SnPtS2Se2 in C2, Fe_Sn defect, 1 in 4 by MS1 => calculated energy gap between occupied and unoccupied states 0.182 eV
Mo2CrMn3 in R-3m, -0.5% biaxial strain in the (0001) plane by r2SCAN => lowest optical phonon frequency at Γ (imaginary shown as negative) 134.2 cm^-1
BaAg4Sb2 in P42/mnm, (1 0 0) surface, 8.5 Å film by vdW-DF3-opt2 (remark: doubtful: it includes the strain energy of another functional's geometry) => surface energy per unit area 0.7 J m⁻²
TiFeCoIn in F-43m by r2SCAN (remark: without LO-TO splitting) => highest Γ-point phonon frequency 258 cm^-1
Co5Ni in Cmmm by r2SCAN => Co 3d partial density of states at the Fermi level per eV per Co atom 0.73, Ni 3d partial density of states at the Fermi level per eV per Ni atom 0.75
Ti7Ru10Si3 in R-3m, no spin by r2SCAN => calculated bandgap energy 0.0 eV
anorpiment (arsenious sulfide) by r2SCAN+D4 (remark: without LO-TO splitting) => highest Γ-point phonon frequency 391 cm^-1
BaCuScS3 in Cmcm by r2SCAN => band gap energy E_g at room temperature (r2SCAN) 0.92 eV; vs measured: optical gap 2.06 eV (at an unstated temperature, by diffuse reflectance, on a powder)
In2Te, (100) slab, about 9 Å thick, with Ag for the outermost In by HSEsol => density of electronic states g(E) within roughly 0.2 eV on either side of the Fermi level 0.312 states/eV per atom
Rb2PbCdF6 in Fm-3m by r2SCAN+SOC => spin splitting of the valence band 0.00 meV, valence-band spin-splitting coefficient α 0.00 eV Å, energy separation of the spin-split conduction bands 0.00 meV, CB spin-splitting coefficient α 0.00 eV Å
K2MgF4 in I4/mmm by r2SCAN => heat of formation -3.4 eV/atom
ZrAl3-type Pd3In in I4/mmm by MGGAC => density of electronic states g(E) within roughly 0.2 eV on either side of the Fermi level 0.280 states/eV per atom
Tl3S2 in P21/m, (1 0 0) surface by r2SCAN+rVV10 => surface energy per unit area 0.3 J m⁻²
Mg4MnPt5 in P4/mmm by r2SCAN => shear elastic modulus 69.8 GPa, Young's modulus E 180 GPa, ν 0.29, mass density 12.2 g/cc, bulk modulus 144 GPa, universal anisotropy factor A_U 0.75
Bi3TiO7 in C2221 by r2SCAN => ρλ product along the least favorable axis 56.2 ×10⁻¹⁶ Ω m², spin polarisation of the current -17 %
Sc3Co2RuSn3 in P-62m by r2SCAN => B_0 107 GPa
Sc4SiTe2Se in P2/m by r2SCAN => Re ε_r at 633 nm wavelength 5.0, ε″(633 nm) 12
YTeO3(NO3) in Cmce by r2SCAN+rVV10 => hole eff. mass (a direction) 2.8 m₀, m_h* (∥ c) 3.4 m₀, b-axis hole mass m_h,b 6.5 m₀
Ag2Bi2NpS6 in C2/m by r2SCAN+rVV10 => net magnetic moment μ 0.0 μB/atom
Fe5Co3 in Pmmm by r2SCAN => shear elastic modulus 116 GPa, Young's modulus E 291 GPa, ν 0.26, mass density 8.29 g/cc, bulk modulus 200 GPa, universal anisotropy factor A_U 0.42
LiGaBr4 (lithium tetrabromogallate) in P21/c by r2SCAN+rVV10 => heat of formation -1.2 eV/atom
Mg4CdHgTe6 in P1 by r2SCAN => volume 34 Å^3/atom
Bi2PuO6 in Immm by r2SCAN => net magnetic moment μ 0.2 μB/atom
AgBi2PuO8 in C2/m by r2SCAN => per-atom electron population of the occupied Pu(6d) states 1.6, barycentre of the filled part of the Pu 6d band referenced to the Fermi energy -4.53 eV, per-atom electron population of the occupied Pu(5f) states 4.8, barycentre of the filled part of the Pu 5f band referenced to the Fermi energy -2.65 eV, per-atom electron population of the occupied O(2p) states 4.7, barycentre of the filled part of the O 2p band referenced to the Fermi energy -3.31 eV